First-principles data

compound  symmetry  case  functional  remark  result  measured
Mo$_6$Fe$_{11}$C$_5$  C2/m, #12  -  r2SCAN  -  formation energy per atom 0.06 eV atom⁻¹  -
β-LiPb  Pm-3m  -  r2SCAN  -  average Li Bader charge 0.87 e; average Pb Bader charge -0.87 e  -
Ba3CaSe4  Cmmm  -  PBEsol  -  directionally averaged hole effective mass (harmonic mean) 0.431 m0; Voigt–Reuss–Hill shear modulus 24.21 GPa; E$_{VRH}$ 61.00 GPa; Poisson's ratio (Voigt–Reuss–Hill average) 0.260; polycrystalline P-wave velocity 3.912 km/s; polycrystalline shear wave velocity 2.228 km/s  -
monoclinic Ag$_2$Te  -  -  PBE  -  average volume per atom 23.5 Å^3/atom  volume = 22.58 Å³/atom (295 K, diffraction)
Ir$_2$O$_3$  Pm, #6  -  r2SCAN  -  magnetic moment per atom 0.00 μ_B/atom  -
Bi$_6$Cr$_2$O$_{15}$  Ccc2, #37  -  r2SCAN  signs depend on the cell's orientation  piezoelectric modulus e$_{15}$ -0.19 C/m2; piezoelectric modulus e$_{24}$ -0.13 C/m2; piezoelectric modulus e$_{31}$ -0.44 C/m2; piezoelectric modulus e$_{32}$ -0.86 C/m2; piezoelectric modulus e$_{33}$ -1.53 C/m2  -
C$_{16}$H$_{20}$FNO$_2$  P1, #1  -  r2SCAN+rVV10  -  electron DOS effective mass 5.3 m0; effective density of states in the conduction band at room temperature 3e+20 cm⁻³; gap to the next-higher conduction band 0.05 eV; valence-band hole effective mass 40 m0; hole DOS mass m$_{dh}$ 14 m0; effective valence band density of states (300 K) 1.3e+21 cm⁻³  -
film of P6$_3$/mmc MnBi(10$\bar{1}$0) on P$\bar{4}$m2 AlInAs$_2$(100) [zincblende (110)]  -  -  r2SCAN+rVV10  -  minimum atom–atom distance between film and substrate 2.69 Å; potential step due to the interface dipole -0.14 eV  -
C$_{26}$H$_{20}$O$_4$  P$\bar{1}$, #2  -  r2SCAN+rVV10 shifted to the HSE06 gap  -  lowest photon energy with direct absorption coefficient α$_{dir}$ ≥ 1 μm⁻¹ 4.99 eV; theoretical blueshift of the absorption onset from the bandgap 0.07 eV; lowest photon energy with direct absorption coefficient α$_{dir}$ ≥ 10 μm⁻¹ 5.23 eV; direct-transition absorption coefficient α(589 nm) 0.00 per μm; maximum theoretical PV efficiency for a 0.5-micrometer-thick absorber (direct absorption only) 0.0 %  -
Bi$_2$SiO$_5$  C2/c, #15  electrons as charge carriers  HSE06+SOC  -  Seebeck coefficient at 600 K and a carrier concentration of 1e+18 cm⁻³ -676 μV/K; Seebeck coefficient at 600 K and a carrier concentration of 1e+19 cm⁻³ -478 μV/K; Seebeck coefficient at 600 K and a carrier concentration of 1e+20 cm⁻³ -282 μV/K; Seebeck coefficient at 600 K and a carrier concentration of 1e+21 cm⁻³ -97 μV/K  -
Cu2Sc2S3Te  C2  -  HISS  -  theoretical E$_g$ 1.66 eV  -
Ho$_5$Pd$_2$In$_4$  Pbam, #55  -  r2SCAN  -  elastic constant C$_{44}$ 43.0 GPa; elastic constant C$_{55}$ 52.2 GPa; elastic constant C$_{66}$ 41.9 GPa  -
Sc$_3$Cu$_4$Si$_4$  Immm, #71  -  r2SCAN  -  shear modulus 90 GPa; Young's modulus (Y) 218 GPa  -
VCu$_2$  Immm, #71  -  HSE06  -  density of electronic states g(E) within roughly 0.2 eV on either side of the Fermi level 0.258 states/eV per atom; Fermi velocity averaged over the Fermi surface 5.143 10⁵ m/s  -
Sr$_2$NiFeO$_6$  Fm$\bar{3}$m, #225  -  r2SCAN+U  -  K$_0$ 146 GPa  -
Ba5Ag2AuO  Cmc21  -  r2SCAN  -  DOS at E$_F$ with SOC 0.63 per eV per atom  -
Fe$_5$Rh$_2$Pt  I4/mmm, #139  -  r2SCAN  -  average volume per atom 13.2 Å^3/atom  -
Pb$_7$O$_4$(BO$_3$)Br$_3$  C2/c, #15  -  HSE06, corrected for spin-orbit coupling  -  formation energy per atom -1.20 eV atom⁻¹  -
Lu$_4$Hf$_3$O$_{12}$  P$\bar{1}$, #2  -  r2SCAN  -  cohesive energy per atom with spin-orbit coupling (SOC) 7.47 eV atom⁻¹  -
GaAl$_2$P$_3$  Cc, #9  vacant Al site ($\mathrm{Va_{Al}}$), under growth conditions most conducive to the defect, on the 4a site at (0.5, 0.08, 0.5)  r2SCAN with HSE06 band edges  further charges may be stable  defect formation energy ΔH$_D$,q (q = +1, E$_F$ = E$_V$) 2.50 eV; defect formation energy ΔH$_D$,q (q = 0, E$_F$ = E$_V$) 4.11 eV  -
FeTiF$_6$  C2, #5  -  r2SCAN+U  -  formation energy per atom -3.23 eV atom⁻¹  -
PdAu$_3$N  Pm$\bar{3}$m, #221  -  HSE06  -  lowest zone-center optical phonon frequency (negative if imaginary) 65.26 1/cm  -
Rh<sub>4</sub>NdB<sub>4</sub>  P4<sub>2</sub>/nmc, no. 137  -  r2SCAN  -  main component V$_{zz}$ of the EFG tensor at Rh -2.96 ×10²¹ V/m²; Rh quadrupolar asymmetry parameter η$_Q$ 0.67; main component V$_{zz}$ of the EFG tensor at B -0.40 ×10²¹ V/m²; B quadrupolar asymmetry parameter η$_Q$ 0.46; size of the B NMR quadrupolar coupling C$_Q$ 0.392 MHz; highest B NQR frequency 0.203 MHz  -
Ag$_5$HgSbO$_6$  P$\bar{3}$1c, #163  -  r2SCAN  -  main component V$_{zz}$ of the EFG tensor at Sb -0.69 ×10²¹ V/m²; Sb quadrupolar asymmetry parameter η$_Q$ 0.00; size of the Sb NMR quadrupolar coupling C$_Q$ 9.11 MHz; highest Sb NQR frequency 2.73 MHz; main component V$_{zz}$ of the EFG tensor at O 6.95 ×10²¹ V/m²; O quadrupolar asymmetry parameter η$_Q$ 0.20  -
wurtzite GaN  P6$_3$mc, #186  N interstitial ($\mathrm{N_{i}}$), under the most favorable growth conditions for the defect  r2SCAN with HSE06 band edges  -  E$_{form}$ (E$_F$ at midgap) 5.31 eV  -
Zr$_2$RuIn  P2/m, #10  -  r2SCAN  -  unscreened Drude plasma energy 3.35 eV; smallest principal Drude plasma energy ħω_p 2.82 eV; lowest bulk plasmon energy 12.55 eV; solar absorptance α$_s$ (opaque) 43 %; visible light transmittance of a 10 nm film 18 %; hyperbolic bandwidth 0.00 eV  -
CrThS$_3$  Pnma, #62  at 300 kelvin  r2SCAN  -  frequency at 50% cumulative lattice thermal conductivity 36 1/cm; frequency at 90% cumulative lattice thermal conductivity 211 1/cm  -
MnSn2  Pnnm  -  PBEsol  not the ground state  formation energy per atom 0.18 eV atom⁻¹  MnSn2 (tetragonal, I4/mcm): formation enthalpy = -27.4 kJ/mol (298 K)
Ho$_5$Ni$_2$Sb  I4/mcm, #140  -  r2SCAN  -  real permittivity ε′ at 633 nm -1.8; ε″(633 nm) 17  -
SiS$_2$  P2$_1$/c, #14  at 600 kelvin  r2SCAN+rVV10  -  median velocity of phonons carrying heat along the best-conducting direction 2.2 km/s; median lifetime of heat-carrying phonons along the direction of highest thermal conductivity 4.4 ps  -
C$_{15}$H$_{21}$BrO  P2$_1$, #4  -  r2SCAN+rVV10  -  energy above the hull (EAH) 145 meV atom⁻¹; cohesive energy of the solid 4.56 eV atom⁻¹; crystallographic density D$_x$ 1.57 g/cm3  -
CaHBr$_2$  C2/m, #12  -  r2SCAN+rVV10 shifted to the HSE06 gap  -  n(589 nm) nearly ⊥ bc 1.72; b-axis refractive index at 589 nm 1.76; 589 nm refractive index for polarization 6° off the c-axis 1.77  -